r2SCAN+rVV10 predicts that AsCdCl6Cs (P312) has a volume of 33 Å³/atom. r²SCAN predicts that AsY2Zn (Amm2) has a field gradient Vzz (Zn) of 4.22 ×10²¹ V/m², a field gradient's asymmetry (Zn) of 0.90, a quadrupole coupling size (Zn) of 12.4 MHz, a highest NQR line (Zn) of 3.34 MHz, a field gradient Vzz (As) of -5.39 ×10²¹ V/m² and a field gradient's asymmetry (As) of 0.47. r²SCAN predicts that BaPtRhSn2 (P4/nmm) has a nearest neighbours (Rh–Sn) of 2.66 Å, a nearest neighbours (Pt–Sn) of 2.73 Å and a nearest neighbours (Ba–Rh) of 3.55 Å. r2SCAN+rVV10 predicts that lecontite (NH4NaSO4·2H2O) has an electrons per atom (filled shells, N 2p) of 4.2, a band centre from the valence band top (filled shells, N 2p) of -6.65 eV, an electrons per atom (filled shells, H 1s) of 0.4, a band centre from the valence band top (filled shells, H 1s) of -6.75 eV, an electrons per atom (filled shells, S 3p) of 1.2 and a band centre from the valence band top (filled shells, S 3p) of -5.61 eV. HSE gives Al2Cl6I2Mn (C2/m) a calculated band gap of 4.7 eV. r2SCAN+rVV10 predicts that S3SeSnTa (P3m1) has a lowest optical phonon at the zone centre (negative if imaginary) of 24.49 cm⁻¹. r²SCAN gives Ni4Pd8Y (I4/mmm) a field gradient Vzz (Y) of -0.13 ×10²¹ V/m², a field gradient's asymmetry (Y) of 0.00, a field gradient Vzz (Ni) of -4.02 ×10²¹ V/m², a field gradient's asymmetry (Ni) of 0.49, a quadrupole coupling size (Ni) of 15.8 MHz and a highest NQR line (Ni) of 8.19 MHz. r²SCAN gives Mn2NiPtSb2 (R3m) an electrons per atom (filled shells, Sb 5s) of 1.7, a band centre from the Fermi level (filled shells, Sb 5s) of -10.14 eV, an electrons per atom (filled shells, Sb 5p) of 3.8 and a band centre from the Fermi level (filled shells, Sb 5p) of -3.91 eV. r2SCAN+rVV10 with HSE06 band edges gives v_Se in ISe4Tc3 (P21/c) (4e (0.3, 0.6, 0.26)) a transition level above valence band (+1/0) of 0.29 eV and a transition level below conduction band (+1/0) of 1.16 eV. LDA gives MnPd4 (P-1) (+0.5% uniaxial strain along [010]) a density of states within about 0.4 eV of the Fermi level of 1.125 states/eV per atom and a largest spin moment on one atom of 3.814 μB. r2SCAN shifted to the HSE06 gap predicts that BaO8OsP2 (C2/m) has a refractive index at 589 nm (at 6° from c) of 1.88, a refractive index at 589 nm (at 25° from a) of 1.93 and a refractive index at 589 nm (at 22° from b) of 1.97. r²SCAN gives a (010)-oriented Al3Fe2LiRu6 surface (Immm) a surface energy of 2.3 J/m2. LDA gives AlN4Sc2Y (Pmmm) (remark: doubtful: the gap is so narrow that the bands may be crossed or inverted) a calculated band gap of 0.1 eV. r2SCAN+U predicts that Ni5O15Sr6 (R32) (300 K) has a lattice thermal conductivity within one 100 nm grain (a) of 1.4 W/(m K), a lattice thermal conductivity within one 100 nm grain (b) of 1.4 W/(m K) and a lattice thermal conductivity within one 100 nm grain (c) of 2.7 W/(m K). TPSS gives Ni2P (Fm-3m) a density of states within about 0.2 eV of the Fermi level of 0.814 states/eV per atom and a mean Fermi velocity of 4.492 10⁵ m/s. r²SCAN gives ZrPdCuIn (F-43m) a states at the Fermi level per eV per atom of its element (Zr 4d) of 0.79, a states at the Fermi level per eV per atom of its element (Pd 4d) of 0.15, a states at the Fermi level per eV per atom of its element (Cu 3d) of 0.14, a states at the Fermi level per eV per atom of its element (In 5s) of 0.013 and a states at the Fermi level per eV per atom of its element (In 5p) of 0.26. r²SCAN predicts that CuKO4P (P21) has an elastic constant (C46) of -10.0 GPa. r²SCAN gives AsRhSe (P213) (elements: metals) an energy of the cheapest swap of two unlike atoms of 4.65 eV. r²SCAN gives SrMgP3O2N5 (P21/c) (at 600 K) a cubic forces at classical thermal displacements percent of harmonic of 16, a four phonon percent of heat carrying phonons scattering of 13 and a tunnelling percent of conductivity of 36. r²SCAN predicts that IrPt5 (Cmmm) has an interband ε2 (3 eV) of 12 and an interband ε2 (5 eV) of 4.4. r²SCAN gives Ba3Sc4O9 (R-3) an energy above hull of 0.0 meV/atom, a cohesive energy of 6.51 eV/atom and a density of 5.30 g/cm³. r2SCAN + spin-orbit coupling predicts that holes in InSbTe3 (R3m) (remark: The undoped crystal's own electrons and holes change the coefficient by 10 μV/K or more up to 10¹⁹ per cm³ at 300 K, up to 10²⁰ at 600 K and up to 10²⁰ at 900 K, and the second set's often at heavier doping and lower temperature too. Those values, of which some even have their sign reversed, hang on the overlap, and on giving electrons and holes the same relaxation time. r2SCAN can close a real gap. HSE06 gives these bands a gap of 0.12 eV) has a highest power factor over relaxation time (300 K) of 8.7 ×10¹⁰ W/(m K² s), a highest power factor over relaxation time (600 K) of 27 ×10¹⁰ W/(m K² s) and a highest power factor over relaxation time (900 K) of 50 ×10¹⁰ W/(m K² s). r2SCAN+rVV10 with HSE06 band edges gives N on S's site in SrSn3S4 (Pm) (site 1b at 0.82 0.5 0.46, in the growth that favours it most) a formation energy with Fermi level in mid gap of 1.60 eV. r²SCAN predicts that MoRu3 (P63/mmc) (remark: metallic, and in good metals electrons carry most of the heat) has an electronic thermal conductivity by Wiedemann Franz at 300 K of 32 W/(m K), a bulk over shear modulus of 1.86, a longitudinal sound speed of 6.81 km/s, a transverse sound speed of 3.81 km/s, a mean sound speed of 4.24 km/s, a Debye temperature of 525 K and a minimum lattice thermal conductivity of 1.4 W/(m K). r2SCAN+rVV10 predicts that Bi3C2La7 (Cmmm) has a permittivity at 633 nm (ε1) of 8.0 and a permittivity at 633 nm (ε2) of 12. r²SCAN predicts that YPt6Ga (P4/mmm) has an elastic constant (C11) of 262 GPa, an elastic constant (C12) of 177 GPa, an elastic constant (C13) of 178 GPa, an elastic constant (C33) of 278 GPa, an elastic constant (C44) of 86.9 GPa and an elastic constant (C66) of 74.4 GPa. HSE gives Mg3S5SeZn3 (P1) (uniaxial [100] strain of -2.4%) a calculated band gap of 3.6 eV. r²SCAN gives ordered Ga0.5In0.5N (Pmn21) (in the unit cell of ScInN2) a calculated band gap of 0.2 eV. Experiment gives Ga0.5In0.5N (alloy, wurtzite, P63mc) a band gap of 1.75 eV (film, 295 K, optical absorption). PBE0 predicts that Ba2Bi2Ca2S (Fmmm) has a calculated band gap of 1.7 eV. r2SCAN+rVV10 gives C12H36Cl2MoP4 (I-42m) a magnetisation of 0.044 T. r²SCAN gives Rh2InSi (P4/mmm) a nearest neighbours (Rh–Si) of 2.49 Å and a nearest neighbours (In–In) of 2.89 Å. rVV10 gives PS (C2/c) (pressure: 4 GPa) a lowest optical phonon at the zone centre (negative if imaginary) of -27.66 cm⁻¹.